- Ag1 Ge3 Y2 [Fmmm, #69]: r2SCAN abs. cross section per particle volume (small sphere in water, 400–700 nm) 14 μm²/μm³, abs. cross section per particle volume (small sphere in water, 700–1350 nm) 4.5 μm²/μm³
- Sb1 Te2 Y3 [P-3m1, #164]: r2SCAN+rVV10 main component Vzz of the EFG tensor at Sb 1.77 ×10²¹ V/m², quadrupole asymmetry parameter for antimony 0.00, unsigned quadrupole coupling constant (QCC) of Sb 23.2 MHz, highest nuclear quadrupole resonance frequency of antimony 6.95 MHz, main component Vzz of the EFG tensor at Te -0.99 ×10²¹ V/m², quadrupole asymmetry parameter for tellurium 0.00
- BaTiO3(010) [Amm2] deposited on GaP(110) [F-43m]: r2SCAN+rVV10 with HSE06 band edges valence band lineup (BaTiO3 measured from GaP) -3.19 eV, conduction band lineup (BaTiO3 measured from GaP) -1.89 eV
- Fe1 In1 O6 Zn3 [R3m, #160]: r2SCAN+U shifted to the HSE06 gap RI (long-wavelength limit) 2.00, electronic contribution to the dielectric constant 4.01, index of refraction at 589 nm 2.08, zero-frequency electronic birefringence Δn(0) 0.034, birefringence Δn at 589 nm 0.045, constringence 16
- Mg1 O2 Zn1 [P3m1, #156]: r2SCAN main component Vzz of the EFG tensor at Mg 0.71 ×10²¹ V/m², quadrupole asymmetry parameter for magnesium 0.00, unsigned quadrupole coupling constant (QCC) of Mg 3.41 MHz, highest nuclear quadrupole resonance frequency of magnesium 1.02 MHz, main component Vzz of the EFG tensor at Zn 0.182 ×10²¹ V/m², quadrupole asymmetry parameter for zinc 0.00
- MgTa2O6 [Pmn21]: r2SCAN largest linear electro-optic coefficient 16.1 pm/V, largest product of the cubed refractive index and the Pockels coefficient 157 pm/V, maximum electro-optic figure of merit n³r/ε (ε along the field) 5.57 pm/V
- C9H13NO4 [Cc]: r2SCAN+rVV10 E above hull 138 meV/atom, crystal binding energy relative to isolated atoms 4.71 eV per atom, volumetric mass density 1.46 g/cc
- FrNa2F3 [I4/mmm]: r2SCAN volume per atom 18 Å³/atom
- B2 Cu1 Ir2 [I4/mmm, #139]: r2SCAN ρλ along the worst axis 107 ×10⁻¹⁶ Ω m²
- Ni3 O8 [R-3, #148]: r2SCAN+U total magnetic moment per atom 0.1 μB per atom
- CuCd2AlS4 [I-4]: rev-vdW-DF2 E_form -0.9 eV per atom
- RhPtIn4 [P4/mmm], (001) surface, ending in half a plane of Pt over 2 In: r2SCAN specific surface energy 1.2 J/m²
- F6 Ni1 Sr2 [P-3m1, #164]: r2SCAN volume per atom 13 Å³/atom
- Sr2GaGe [Amm2]: r2SCAN occupation n_4p per Ge atom 3.7, barycentre of the filled part of the Ge 4p band referenced to the Fermi energy -1.67 eV
- Ba2 Sb2 Sn1 [Cmc2_1, #36]: r2SCAN and r2SCAN+rVV10 static k value 20
- LiCu3TiTe4 [P-43m], +3% biaxial strain in the (111) plane: HLE16 average high-frequency dielectric constant 6.810, directionally averaged long-wavelength refractive index 2.610
- MnCrIr2 [P2/m]: PET-OMat-S (machine-learned potential) minimum optical phonon frequency ω_min at the Γ point (imaginary modes negative) 97.53 cm⁻¹
- Nd5 Sb3 [P6_3/mcm, #193]: r2SCAN+rVV10 reflectance at 450 nm 39 %, reflectance at 550 nm 36 %, reflectance at 633 nm 40 %, reflectance at 650 nm 40 %
- Hg4CdSe4Te [Imm2]: r2SCAN (remark: without LO-TO splitting) highest Γ-point phonon frequency 171 cm⁻¹
- FeSi [Pm-3m], holes: r2SCAN + spin-orbit coupling (remark: The undoped crystal's own electrons and holes change the coefficient by 10 μV/K or more up to 10²¹ per cm³ at 300 K, up to 10²¹ at 600 K and up to 10²¹ at 900 K, and the second set's often at heavier doping and lower temperature too. Those values hang on the overlap, and on giving electrons and holes the same relaxation time) thermoelectric power (TEP) at 300 K with doping of 1e+18 per cubic centimetre 17 μV K⁻¹, thermoelectric power (TEP) at 300 K with doping of 1e+19 per cubic centimetre 18 μV K⁻¹, thermoelectric power (TEP) at 300 K with doping of 1e+20 per cubic centimetre 20 μV K⁻¹, thermoelectric power (TEP) at 300 K with doping of 1e+21 per cubic centimetre 19 μV K⁻¹
- C1 In1 Ti1 V1 [P6_3mc, #186]: HSE06 calculated band gap Eg 0.0 eV
- Mn5 Ni1 V6 [Immm, #71]: r2SCAN average Bader volume per V atom 11.3 Å³, average Bader volume per Mn atom 14.7 Å³, average Bader volume per Ni atom 15.0 Å³
- Cd0.75Hg0.25S/MgTe0.4375S0.5625 heterojunction, pseudomorphic on ZnTe(110): HSE06 + spin-orbit coupling conduction band lineup (MgTe0.4375S0.5625 measured from Cd0.75Hg0.25S) 1.678 eV, valence band lineup (Cd0.75Hg0.25S measured from MgTe0.4375S0.5625) -0.255 eV, calculated Eg(Hg0.25Cd0.75S) 1.308 eV, calculated Eg(MgS0.5625Te0.4375) 2.731 eV
- Fr1 Lu1 Se2(11-20) slab [R-3m, #166], 6.2 Å thick layer: mBEEF CBM depth below vacuum 2.2 eV
- O1-cobalt dioxide [P-3m1, #164], u: 12.0, double counting: following, kelvin: 600: PBEsol+DMFT at 600 K with U = 12 eV, paramagnetic calculated paramagnetic-phase band gap from dynamical mean-field theory 0.0 eV, DMFT mass renormalization 2.30, Sommerfeld coefficient γ per formula unit from DMFT 20.6 mJ/(mol K²), largest long-time local moment (z component, paramagnetic DMFT) 0.80 μB, largest instantaneous local magnetic moment along one axis from DMFT 1.60 μB
- Ru1 Sb2 U1 [P4/nmm, #129]: r2SCAN CIELAB lightness L* 79, CIELAB b* (+ yellow, − blue) 5, CIELAB chroma C* 6
- Al3 Fe1 Ge2 Hf3 [P-62m, #189]: r2SCAN occupation n_4s per Ge atom 1.2, barycentre of the filled part of the Ge 4s band referenced to the Fermi energy -10.08 eV, occupation n_4p per Ge atom 3.1, barycentre of the filled part of the Ge 4p band referenced to the Fermi energy -4.12 eV
- Co2B (dicobalt boride) [I4/mcm, #140], +0.5% strain applied along the [110] axis: HSE12s (remark: doubtful: the cell isn't fully relaxed) average DOS within approximately ±0.2 eV of the Fermi level 0.244 states/eV per atom, spin polarisation near the Fermi level -1.31 %, highest spin moment of any atom 1.957 μB, strain energy per atom 100.3 meV/atom, uniaxial stress (tension positive) -0.644 GPa [experimental value: unstrained Co2B (tetragonal CuAl2-type, I4/mcm): ordered moment 0.8 μB (for Co)]
- Al2 C1 S1 [P-4m2, #115], Mg on the Al site: HSE06 E(0/1-) - E_VBM 0.87 eV, E_CBM - E(0/1-) 0.31 eV
- Ga2 Mg1 Pd2 [C2/c, #15]: r2SCAN occupation n_4d per Pd atom 9.4, barycentre of the filled part of the Pd 4d band referenced to the Fermi energy -3.59 eV, occupation n_4s per Ga atom 1.2, barycentre of the filled part of the Ga 4s band referenced to the Fermi energy -6.74 eV, occupation n_4p per Ga atom 2.3, barycentre of the filled part of the Ga 4p band referenced to the Fermi energy -3.56 eV
- C8H20Cl2N2O3Pt [P-1, #2]: r2SCAN+rVV10 E above hull 170 meV/atom, crystal binding energy relative to isolated atoms 4.14 eV per atom, volumetric mass density 2.37 g/cc, SOC-corrected formation energy -0.387 eV per atom
- C7H7NO3 [P-1, #2]: r2SCAN+rVV10 K/G 2.35, speed of sound (longitudinal) 3.65 km/s, S-wave velocity VS 1.90 km/s, average sound velocity 2.13 km/s, θD 300 K, minimum lattice thermal conductivity 0.93 W/m-K